DFT results

GaLiO$_6$Si$_2$ clinopyroxene in C2/c, #15 / DD-r²SCANH with spin-orbit coupling / calculated electronic band gap 8.64 eV
ISb in P6$_3$/mmc, #194 / WC / calculated electronic band gap 0.00 eV
AsO$_8$TaV$_2$ in Imm2, #44 / r²SCAN / calculated electronic band gap 0.55 eV
LiNSeTh in P4/nmm, #129 / an optimally tuned hybrid with spin-orbit coupling / calculated electronic band gap 3.01 eV
AlN$_2$Ti in P4/nmm, #129, keeping the ScAlN$_2$ lattice / SCAN / calculated electronic band gap 0.00 eV
HfNF in Pbcm / HSE / calculated electronic band gap 3.16 eV
Cs$_4$F$_{10}$Pb$_3$ in Pc, #7 / HSE / calculated electronic band gap 4.95 eV
HgO$_4$W in C2/c, #15 / HSE / calculated electronic band gap 3.74 eV
AlAs$_2$CuNa$_2$ in P-4m2, #115 / DD-r²SCANH with spin-orbit coupling / calculated electronic band gap 1.08 eV
FeSi-type RuSi / r²SCAN / calculated electronic band gap 0.29 eV; vs experimental value: band gap = 0.26 eV (electrical transport)
Ba$_3$O$_9$SrTa$_2$ in P-3m1, #164 / HSE06@PBE / calculated electronic band gap 5.21 eV
antifluorite Na$_2$Se / HSE / calculated electronic band gap 2.98 eV
MoO$_4$W, isolated sheet / r²SCAN+rVV10 / calculated electronic band gap 1.21 eV
AlAs$_2$B in P3m1, #156 / GGA-PBE / calculated electronic band gap 0.29 eV
rock-salt NaBr in Fm-3m, -2.4% biaxial strain in the (001) plane / HSE06@PBE / calculated electronic band gap 5.42 eV; vs experimental value: unstrained NaBr (rock-salt, Fm-3m): band gap = 7.5 eV (approximate)
CN$_4$ThZr in Pm, #6 / HSE / calculated electronic band gap 3.50 eV
HfPdSi in Pnma, #62 / mBJ / calculated electronic band gap 0.00 eV
CdZnSe2 in P3m1, (11-20) surface, 4.1 Å film / PW91 / calculated electronic band gap 2.41 eV; vs experimental value: bulk CdZnSe2 (alloy, F-43m): band gap = 2.1 eV (experimental value quoted from Adachi's 2009 compilation)
rock-salt BaS in Fm-3m, at 1.5 GPa / GGA-PBE / calculated electronic band gap 2.12 eV; vs experimental value: BaS (rock salt, Fm-3m) at ambient pressure: band gap = 3.8 eV
Al$_2$C$_2$HfTa$_3$ in P3m1, #156 / GGA-PBE / calculated electronic band gap 0.00 eV
CuAu-ordered AlGaN$_2$, +0.5% isotropic strain within the (001) plane / GGA-PBE / calculated electronic band gap 2.90 eV
face-centered cubic Tc / MS2 / calculated electronic band gap 0.00 eV; vs experimental value: Tc (hcp, P63/mmc): band gap = 0 eV (a metal, no gap)
RbLiF2 in C2/c / DD-r²SCANH with spin-orbit coupling / calculated electronic band gap 12.37 eV
F$_3$GeRb in P2$_1$/m, #11 / HSE / calculated electronic band gap 4.62 eV
MgTl$_2$Y$_3$ in P-3m1, #164 / WC / calculated electronic band gap 0.00 eV
příbramite (CuSbSe2) in Pnma / HSE06+D3 / calculated electronic band gap 1.32 eV; vs experimental value: band gap = 1.04 eV (powder, diffuse reflectance)
Cd$_2$O$_7$P$_2$ in C2/m, #12 / PBE0 / calculated electronic band gap 5.66 eV
KLi$_2$Pd$_2$ in P4/nmm, #129 / r²SCAN / calculated electronic band gap 0.00 eV
Y2Ni2Sn in Immm / r²SCAN / calculated electronic band gap 0.00 eV
BrHfN, isolated sheet, biaxial in-plane strain ε = +3% / PBE0@PBE / calculated electronic band gap 3.69 eV
LaNbO$_4$ in I4$_1$/a, #88 / HSE / calculated electronic band gap 5.78 eV; vs experimental value: LaNbO4 (C2/c): optical gap = 4.35 eV (from a fit that allows for excitons, at an unstated temperature, by diffuse reflectance, on a powder)
CsAg2VO4 in I-42m / HSE / calculated electronic band gap 3.02 eV